{"compound": "tetragonal Pd3RhLa2As4", "space_group": "P-4m2", "method": "r²SCAN", "mean La Bader volume [Å³]": 21.5, "mean Rh Bader volume [Å³]": 19.2, "mean Pd Bader volume [Å³]": 18.6, "mean As Bader volume [Å³]": 19.1}
{"compound": "orthorhombic InAu4", "space_group": "Imma", "method": "r²SCAN", "absorption cross section per unit volume of a small sphere in water from 400 to 700 nm [μm²/μm³]": 19, "absorption cross section per unit volume of a small sphere in water from 700 to 1350 nm [μm²/μm³]": 2.9}
{"compound": "InSb2Se4", "space_group": "Cm", "system": "Cm order", "method": "optB88-vdW", "density of states within about 0.4 eV of the Fermi energy [states/eV per atom]": 0.340}
{"compound": "orthorhombic TiSc2O5", "space_group": "Pnma", "method": "r²SCAN", "mean vibrational wavenumber of the Sc sublattice [cm^-1]": 251, "mean vibrational wavenumber of the Ti sublattice [cm^-1]": 333, "mean vibrational wavenumber of the O sublattice [cm^-1]": 430}
{"compound": "Ga4Al3NP6", "space_group": "R3m", "method": "HISS", "atomic volume [A^3/atom]": 19}
{"compound": "monoclinic ordered Sr2.5Ca0.5Ag2Hg", "space_group": "C2/m", "system": "on the lattice of Sr5CaAg4Zn2", "method": "HSE", "density of states within about 0.4 eV of the Fermi energy [states/eV per atom]": 0.669}
{"compound": "tetragonal Cr5B3", "space_group": "I4/mcm", "method": "SCAN", "site-resolved spin magnetic moment of Cr [Bohr magnetons]": 0.25}
{"compound": "antifluorite Li2Te", "measured": "a = 6.517 Å", "method": "BLYP", "unit-cell edge length a [Å]": 6.608}
{"compound": "monoclinic LiAlSe2O8", "space_group": "C2", "method": "HSE", "theoretical minimum direct band gap [eV]": 6.15}
{"compound": "Al(111) on MgO(001) (rock salt structure)", "method": "r2SCAN+rVV10", "remark": "this method failed a lab check: a work of adhesion's change between two substrates", "reversible work per unit area to separate the interface into two free surfaces [J/m2]": 0.560, "W_adh (upper limit 2 × metal surface energy) [J/m2]": 0.556, "wetting angle [deg]": 117}
{"compound": "Mo2Cu3Ni3", "space_group": "P-6m2", "method": "GGA-PBEsol", "heat of formation [eV/atom]": 0.2}
{"compound": "monoclinic In4CuAg2", "space_group": "C2/m", "system": "at 3 GPa", "method": "LDA", "density of states within about 0.2 eV of the Fermi energy [states/eV per atom]": 0.360}
{"compound": "hexagonal MnMg14Sb", "space_group": "P-6m2", "method": "r²SCAN", "D(EF) [per eV per atom]": 0.40}
{"compound": "PdSi on InAs(110)", "method": "r²SCAN", "energy per unit interface area [J/m2]": 0.676}
{"compound": "CaBiS2F", "space_group": "P4/nmm", "system": "(112) surface, ending in S (out of CaS) over Bi, half a plane of F, S, Ca (out of CaS) and CaS, from the bulk band edges", "method": "r2SCAN+rVV10", "valence band maximum below the vacuum level [eV]": 5.0}
{"compound": "orthorhombic RhYGe2", "space_group": "Immm", "method": "r²SCAN", "ħω_ph at 50% of cumulative ρ(77 K) [meV]": 12}
{"compound": "InAl3P3Bi", "space_group": "P3m1", "method": "r²SCAN", "lowest zone-centre optic mode frequency (negative when imaginary) [cm^-1]": 40.49}
{"compound": "orthorhombic Co3Sr2O5", "space_group": "Immm", "method": "GGA-PBEsol", "heat of formation [eV/atom]": -1.6}
{"compound": "tetragonal LiNaSeO4", "space_group": "I-4", "method": "r2SCAN shifted to the HSE06 gap", "refractive index n (λ → ∞)": 1.55, "ε_inf": 2.40, "589 nm refractive index": 1.56, "long-wavelength birefringence": 0.011, "birefringence Δn at 589 nm": 0.011, "V-number": 56}
{"compound": "hexagonal MoY6Sb2", "space_group": "P-62m", "method": "r2SCAN+rVV10", "bandgap calculated with spin–orbit coupling (SOC) [eV]": 0.00}
{"compound": "monoclinic ZnAs2", "measured": "band gap = 1.05 eV (monoclinic, exciton optical spectroscopy)", "method": "HSE", "theoretical electronic band gap [eV]": 0.9}
{"compound": "tetragonal SnPd6Te", "space_group": "P4/mmm", "method": "r²SCAN", "nearest-neighbour spacing d(Pd–Pd) [Å]": 2.81, "Pd–Sn nearest-neighbor distance [Å]": 2.81, "Pd–Te nearest-neighbor distance [Å]": 2.85}
{"compound": "Ti3Co5", "space_group": "Cmmm", "method": "r²SCAN", "log-log slope of magnetic moment versus volume": 1.66, "incompressibility K [GPa]": 171}
{"compound": "a-Ta0.37Si0.35Zr0.28O2.19", "method": "r2SCAN with HSE06's shift", "remark": "a learned potential made the glass", "theoretical Tauc gap [eV]": 5.067, "n (λ = 633 nm)": 1.876}